NaHg2 (P6/mmm, 3 atoms per cell, diffraction) was studied experimentally, and its unit cell volume equals 71 Å³.

ZnPbF6 (LiSbF6 type, R-3, hexagonal axes, Z = 3, 298 K) was studied experimentally, and its unit cell volume equals 333 Å³.

As measured, WO3 (P21/c, 32 atoms per cell, diffraction) is found to have a unit cell volume of 423 Å³.

CuCSN (Pbca, Z = 8, diffraction) was studied experimentally, and its unit cell volume equals 529 Å³.

KI (Fm-3m, Z = 4) was studied experimentally, and its unit cell volume equals 353 Å³.

BaTl2Hg2 (P42/mnm, Z = 4, 293 K, diffraction) was studied experimentally, and its unit cell volume equals 580 Å³.

C7NF5 (Cmce, 104 atoms per cell, 180 K, diffraction) was studied experimentally, and its unit cell volume equals 1340 Å³.

ZnPH5CNO3 (P21/c, 48 atoms per cell, 298 K, diffraction) was studied experimentally, and its unit cell volume equals 490 Å³.

SnTe (Fm-3m, 8 atoms per cell, diffraction) was studied experimentally, and its unit cell volume equals 249 Å³.

As measured, Nd4GeO8 (Pmc21, Z = 4, diffraction) is found to have a unit cell volume of 767 Å³.

As measured, KCuCO3F (Pmc21, Z = 2, diffraction) is found to have a unit cell volume of 180 Å³.

As measured, MnO (NaCl type (B1), Fm-3m, Z = 4, 299 K) is found to have a unit cell volume of 87 Å³.

As measured, PrN (cubic, Fm-3m, 8 atoms per cell) is found to have a unit cell volume of 138 Å³.

As measured, Li3Sb (β, cF16, Fm-3m, Z = 4) is found to have a unit cell volume of 284 Å³.

UPb3 (AuCu3 type, Pm-3m, 4 atoms per cell, X-ray diffraction) was studied experimentally, and its unit cell volume equals 110 Å³.

As measured, UTeO5 (Pca21, 28 atoms per cell, diffraction) is found to have a unit cell volume of 428 Å³.

CaMg(CO3)2 (dolomite, R-3, hexagonal axes, Z = 3) was studied experimentally, and its unit cell volume equals 319 Å³.

As measured, AgI (P63mc, Z = 2, diffraction) is found to have a unit cell volume of 136 Å³.

Nb (cubic, Im-3m, 2 atoms per cell) was studied experimentally, and its unit cell volume equals 36 Å³.

Cs8Ta6O19 (tetragonal, I4/m, 66 atoms per cell) was studied experimentally, and its unit cell volume equals 1360 Å³.

TaCr2 (MgZn2 type (C14), P63/mmc, 12 atoms per cell) was studied experimentally, and its unit cell volume equals 170 Å³.

Pd3Sn (ordered Cu3Au type, Pm-3m, 4 atoms per cell) was studied experimentally, and its unit cell volume equals 63 Å³.

As measured, PH5C4N2O3 (P21/c, 60 atoms per cell, 293 K, diffraction) is found to have a unit cell volume of 654 Å³.

As measured, S (P212121, 72 atoms per cell, diffraction) is found to have a unit cell volume of 1840 Å³.

KErO2 (R-3m, hexagonal axes, 12 atoms per cell) was studied experimentally, and its unit cell volume equals 189 Å³.

C12H8F2IN (P-1, 48 atoms per cell, 173 K, diffraction) was studied experimentally, and its unit cell volume equals 560 Å³.

Li8TeN2 (tetragonal, I41md, 44 atoms per cell) was studied experimentally, and its unit cell volume equals 497 Å³.

As measured, C5H4O3NBr (Pna21, Z = 4, 295 K, diffraction) is found to have a unit cell volume of 675 Å³.

Co2W4C (Fd-3m, 112 atoms per cell) was studied experimentally, and its unit cell volume equals 1410 Å³.

Zn8Be6Si6O24S2 (genthelvite, P-43n, 46 atoms per cell) was studied experimentally, and its unit cell volume equals 533 Å³.

CaTl (CsCl type (B2), Pm-3m, Z = 1) was studied experimentally, and its unit cell volume equals 57 Å³.

C10H15N3O8 (P1, Z = 1, 291 K, diffraction) was studied experimentally, and its unit cell volume equals 316 Å³.